Calculated properties

Compound  Symmetry  Case  Theory  Remark  Result  experiment
Cd impurity in Al10Ga26N36  -  -  VASP (PBE)  -  trap level above the valence band edge 0.5102 eV; log10 of the capture coefficient for holes -7.36 cm³/s; temperature position of the DLTS peak 262 K; luminescence photon energy 3.25 eV  -
BaPt(CN)4  P4/mmm  -  r²SCAN  -  density ρ 3.39 g/cm^3; E_compound − E_competing phases 106 meV/atom; cohesion energy 6.01 eV/atom  -
LiSO3F  C2/m  -  r2SCAN, of the electrons alone, at long wavelengths  -  Δn 0.039; RI 1.456  -
Li2ZrN2  P-3m1  biaxial ε∥ = -0.8%, (0001) plane  r²SCAN  -  electron band mass 0.73 m₀  -
Ni2Se  Fm-3m  -  GGA-PBE  -  shear modulus 24 GPa; Young's modulus E 67 GPa  -
Cr2N  Pnnm  -  GGA-PBE  -  K0 216 GPa  Cr2N (P-31m): bulk modulus = 275 GPa (powder, synchrotron X-ray diffraction in a diamond anvil cell)
NaHgF2  R-3m  -  r²SCAN  -  near-Fermi-level density of states (DOS, window half-width ≈ 0.2 eV) 0.208 states/eV per atom; mean Fermi velocity ⟨vF⟩ 4.421 10⁵ m/s  -
YAlN2  P3m1  P = 6 GPa  PET-OMAD-S (machine-learned potential)  without LO-TO splitting  maximum zone-center phonon frequency (no LO-TO splitting) 733 cm-1  -
MgSiAsP  I212121  -  HSE  -  calculated minimum direct band gap 1.86 eV  -
Zr3InC  Pm-3m  -  GGA-PBEsol  -  formation energy -0.61 eV/atom  -
Y4RuCd  F-43m  -  r²SCAN  -  density ρ 5.99 g/cm^3; E_compound − E_competing phases 1 meV/atom; cohesion energy 4.30 eV/atom; total DOS at the Fermi energy 0.85 per eV per atom  -
Ga2Te3  Cc  -  HSE06@PBE  -  calculated smallest direct gap 1.365 eV  -
bcc Rb  -  biaxial ε∥ = -1.6%, (001) plane  LDA  -  near-Fermi-level density of states (DOS, window half-width ≈ 0.2 eV) 0.891 states/eV per atom; mean Fermi velocity ⟨vF⟩ 7.059 10⁵ m/s  -
CdF2  -  freestanding sheet, uniaxial Δa/a0 = +0.8%, with a the shortest lattice vector  PET-OMat-S (machine-learned potential)  without LO-TO splitting  maximum zone-center phonon frequency (no LO-TO splitting) 293 cm-1  -
AgZnIn4  I422  -  r²SCAN  -  atomic volume 22.2 Å³/atom  -
OsRuAl4  C2/m  +3.6% shear deformation between [010] and [100]  GGA-PBEsol  -  minimum optical phonon frequency ω_min at the Γ point (imaginary modes negative) 129.9 cm-1  -